According to r2SCAN+U, NiZrF$_{6}$ (nickel zirconium fluoride) (R$\bar{3}$) (for T = 300 K) has a phononic part of the thermal conductivity of 3.9 W/(m K), a lattice thermal conductivity without isotope scattering of 3.9 W/(m K), a phonon thermal conductivity κ$_{ph}$ in grains of size 100 nm of 3.3 W/(m K), a lattice thermal diffusivity of 1.6 mm²/s, a volumetric heat capacity at constant volume of 2.42 MJ/(m³ K) and a heat-capacity-weighted anharmonic phonon linewidth as a percentage of frequency of 3.4.
At the r2SCAN+rVV10 level, BaIn$_{2}$Se$_{4}$ (barium indium selenide) (I422) (for T = 600 K) shows a phononic part of the thermal conductivity of 0.96 W/(m K), a lattice thermal conductivity without isotope scattering of 0.96 W/(m K), a phonon thermal conductivity κ$_{ph}$ in grains of size 100 nm of 0.82 W/(m K), a lattice thermal diffusivity of 0.72 mm²/s, a volumetric heat capacity at constant volume of 1.33 MJ/(m³ K) and a heat-capacity-weighted anharmonic phonon linewidth as a percentage of frequency of 4.9.
According to r2SCAN+U, Ni2FePdO6 (R3) (at 300 K) (remark: metallic, and in good metals electrons carry most of the heat; the lattice part leaves out scattering by electrons, so may be too high) has a phononic part of the thermal conductivity of 15 W/(m K), a lattice thermal conductivity without isotope scattering of 15 W/(m K), a phonon thermal conductivity κ$_{ph}$ in grains of size 100 nm of 8.6 W/(m K), a lattice thermal diffusivity of 4.8 mm²/s, a volumetric heat capacity at constant volume of 3.18 MJ/(m³ K) and a heat-capacity-weighted anharmonic phonon linewidth as a percentage of frequency of 1.2.
At the r2SCAN+rVV10 level, NbS$_{2}$F$_{2}$ (P$\bar{1}$) (for T = 600 K) shows a phononic part of the thermal conductivity of 6.1 W/(m K), a lattice thermal conductivity without isotope scattering of 6.1 W/(m K), a phonon thermal conductivity κ$_{ph}$ in grains of size 100 nm of 4.3 W/(m K), a lattice thermal diffusivity of 2.6 mm²/s, a volumetric heat capacity at constant volume of 2.38 MJ/(m³ K) and a heat-capacity-weighted anharmonic phonon linewidth as a percentage of frequency of 2.7.
According to r²SCAN, BaNd2ZnO5 (I4/mcm) (at 600 K) has a phononic part of the thermal conductivity of 1.8 W/(m K), a lattice thermal conductivity without isotope scattering of 1.8 W/(m K), a phonon thermal conductivity κ$_{ph}$ in grains of size 100 nm of 1.6 W/(m K), a lattice thermal diffusivity of 0.67 mm²/s, a volumetric heat capacity at constant volume of 2.69 MJ/(m³ K) and a heat-capacity-weighted anharmonic phonon linewidth as a percentage of frequency of 7.6.
According to r²SCAN, ordered Ba$_{0.2}$Sr$_{0.4}$Ca$_{0.4}$F$_{2}$ (I4/mmm) (for T = 300 K) has a phononic part of the thermal conductivity of 3.6 W/(m K), a lattice thermal conductivity without isotope scattering of 3.6 W/(m K), a phonon thermal conductivity κ$_{ph}$ in grains of size 100 nm of 2.9 W/(m K), a lattice thermal diffusivity of 1.5 mm²/s, a volumetric heat capacity at constant volume of 2.38 MJ/(m³ K) and a heat-capacity-weighted anharmonic phonon linewidth as a percentage of frequency of 4.1. Measurements on Ba0.2Sr0.4Ca0.4F2 (alloy, Fm-3m) find a thermal conductivity of 1.8 W/(m K) (300 K, absolute steady-state longitudinal heat flow).
At the r2SCAN+rVV10 level, SnSe (tin selenide) (P2$_{1}$/m) (for T = 300 K) shows a phononic part of the thermal conductivity of 1.3 W/(m K), a lattice thermal conductivity without isotope scattering of 1.3 W/(m K), a phonon thermal conductivity κ$_{ph}$ in grains of size 100 nm of 1.1 W/(m K), a lattice thermal diffusivity of 0.88 mm²/s, a volumetric heat capacity at constant volume of 1.51 MJ/(m³ K) and a heat-capacity-weighted anharmonic phonon linewidth as a percentage of frequency of 4.5. Experimentally, SnSe (Pnma) has a thermal conductivity of 0.74 W/(m K) (polycrystal, 95% dense, 300 K, less the electrons' part, laser flash).
At the r²SCAN level, CdSiAsP (I2$_{1}$2$_{1}$2$_{1}$) (for T = 300 K) shows a lattice thermal conductivity along the a axis of 9.2 W/(m K), a phonon thermal conductivity along b of 8.8 W/(m K) and a c-axis lattice thermal conductivity of 8.4 W/(m K).
According to r2SCAN+U+rVV10, TlMnCl$_{3}$ (thallium manganese chloride) (Pnma) (for T = 300 K) has a lattice thermal conductivity along the a axis of 0.54 W/(m K), a phonon thermal conductivity along b of 1.1 W/(m K) and a c-axis lattice thermal conductivity of 0.57 W/(m K).
At the r²SCAN level, Rb$_{2}$MoO$_{3}$(SeO$_{3}$) (Pnma) (for T = 300 K) shows a phonon thermal conductivity along b of 0.63 W/(m K) and a c-axis lattice thermal conductivity of 0.50 W/(m K).
At the r²SCAN level, ZnWN$_{2}$ (zinc tungsten nitride) (P6$_{3}$/mmc) (for T = 600 K) shows a phononic part of the thermal conductivity of 7.1 W/(m K), a lattice thermal conductivity without isotope scattering of 7.2 W/(m K), a phonon thermal conductivity κ$_{ph}$ in grains of size 100 nm of 6.3 W/(m K), a lattice thermal diffusivity of 1.8 mm²/s, a volumetric heat capacity at constant volume of 3.89 MJ/(m³ K) and a heat-capacity-weighted anharmonic phonon linewidth as a percentage of frequency of 3.2.
At the r²SCAN level, α-Na$_{2}$PtO$_{3}$ (for T = 600 K) shows a phononic part of the thermal conductivity of 4.6 W/(m K), a lattice thermal conductivity without isotope scattering of 4.6 W/(m K), a phonon thermal conductivity κ$_{ph}$ in grains of size 100 nm of 3.9 W/(m K), a lattice thermal diffusivity of 1.3 mm²/s, a volumetric heat capacity at constant volume of 3.47 MJ/(m³ K) and a heat-capacity-weighted anharmonic phonon linewidth as a percentage of frequency of 2.9.
At the r²SCAN level, BaPr2CoS5 (I4/mcm) (at 600 K) shows a phononic part of the thermal conductivity of 0.85 W/(m K), a lattice thermal conductivity without isotope scattering of 0.85 W/(m K), a phonon thermal conductivity κ$_{ph}$ in grains of size 100 nm of 0.76 W/(m K), a lattice thermal diffusivity of 0.50 mm²/s, a volumetric heat capacity at constant volume of 1.72 MJ/(m³ K) and a heat-capacity-weighted anharmonic phonon linewidth as a percentage of frequency of 7.3.
At the r2SCAN+rVV10 level, SmBr$_{3}$ (samarium bromide) (Cmcm) (for T = 600 K) shows a lattice thermal conductivity along the a axis of 1.6 W/(m K), a phonon thermal conductivity along b of 0.34 W/(m K) and a c-axis lattice thermal conductivity of 1.1 W/(m K).
According to r²SCAN, chalcopyrite ZnSiN$_{2}$ (for T = 600 K) has a phononic part of the thermal conductivity of 22 W/(m K), a lattice thermal conductivity without isotope scattering of 22 W/(m K), a phonon thermal conductivity κ$_{ph}$ in grains of size 100 nm of 8.7 W/(m K), a lattice thermal diffusivity of 6.2 mm²/s, a volumetric heat capacity at constant volume of 3.51 MJ/(m³ K) and a heat-capacity-weighted anharmonic phonon linewidth as a percentage of frequency of 1.5.
According to r²SCAN, PrPS (Pnma) (for T = 300 K) has a phononic part of the thermal conductivity of 5.8 W/(m K), a lattice thermal conductivity without isotope scattering of 5.9 W/(m K), a phonon thermal conductivity κ$_{ph}$ in grains of size 100 nm of 3.8 W/(m K), a lattice thermal diffusivity of 3.5 mm²/s, a volumetric heat capacity at constant volume of 1.67 MJ/(m³ K) and a heat-capacity-weighted anharmonic phonon linewidth as a percentage of frequency of 0.95.
At the r2SCAN+rVV10 level, PdTe$_{2}$O$_{5}$ (C2/c) (for T = 300 K) shows a phononic part of the thermal conductivity of 2.7 W/(m K), a lattice thermal conductivity without isotope scattering of 2.7 W/(m K), a phonon thermal conductivity κ$_{ph}$ in grains of size 100 nm of 2.2 W/(m K), a lattice thermal diffusivity of 1.2 mm²/s, a volumetric heat capacity at constant volume of 2.25 MJ/(m³ K) and a heat-capacity-weighted anharmonic phonon linewidth as a percentage of frequency of 2.5.
At the r²SCAN level, GdBi$_{2}$AuO$_{6}$ (gadolinium bismuth gold oxide) (P2/m) (for T = 300 K) shows a lattice thermal conductivity along the a axis of 4.8 W/(m K), a phonon thermal conductivity along b of 5.6 W/(m K) and a c-axis lattice thermal conductivity of 5.8 W/(m K).
According to r²SCAN, monoclinic NiP$_{2}$ (for T = 600 K) has a phononic part of the thermal conductivity of 20 W/(m K), a lattice thermal conductivity without isotope scattering of 20 W/(m K), a phonon thermal conductivity κ$_{ph}$ in grains of size 100 nm of 12 W/(m K), a lattice thermal diffusivity of 7.4 mm²/s, a volumetric heat capacity at constant volume of 2.68 MJ/(m³ K) and a heat-capacity-weighted anharmonic phonon linewidth as a percentage of frequency of 0.89.
At the r²SCAN level, CoB (cobalt boride) (Pnma) (for T = 300 K) shows a lattice thermal conductivity along the a axis of 22 W/(m K), a phonon thermal conductivity along b of 40 W/(m K) and a c-axis lattice thermal conductivity of 48 W/(m K). When it is measured, the thermal conductivity is 17 W/(m K).
According to r²SCAN, Zn$_{4}$MnSe$_{5}$ (zinc manganese selenide) (R3m) (for T = 300 K) has a phononic part of the thermal conductivity of 12 W/(m K), a lattice thermal conductivity without isotope scattering of 12 W/(m K), a phonon thermal conductivity κ$_{ph}$ in grains of size 100 nm of 5.7 W/(m K), a lattice thermal diffusivity of 6.8 mm²/s, a volumetric heat capacity at constant volume of 1.70 MJ/(m³ K) and a heat-capacity-weighted anharmonic phonon linewidth as a percentage of frequency of 1.1.
At the r²SCAN level, K$_{2}$ScSi$_{4}$O$_{10}$F (I4/m) (for T = 300 K) shows a c-axis lattice thermal conductivity of 2.0 W/(m K).
According to r²SCAN, CuAs$_{2}$O$_{6}$ (C2/m) (for T = 300 K) has a lattice thermal conductivity along the a axis of 19 W/(m K), a phonon thermal conductivity along b of 18 W/(m K) and a c-axis lattice thermal conductivity of 9.0 W/(m K).
According to r2SCAN+U, MnO$_{2}$ (manganese oxide) (P4$_{2}$/m) (for T = 300 K) has a lattice thermal conductivity along the a axis of 24 W/(m K), a phonon thermal conductivity along b of 24 W/(m K) and a c-axis lattice thermal conductivity of 94 W/(m K). When MnO2 (phase not stated) is measured, the thermal conductivity is 7.234 W/(m K) (298 K). When MnO2 (α, I4/m) is measured, the thermal conductivity is 0.65 W/(m K) (300 K, n-type, hydrothermally synthesized sample).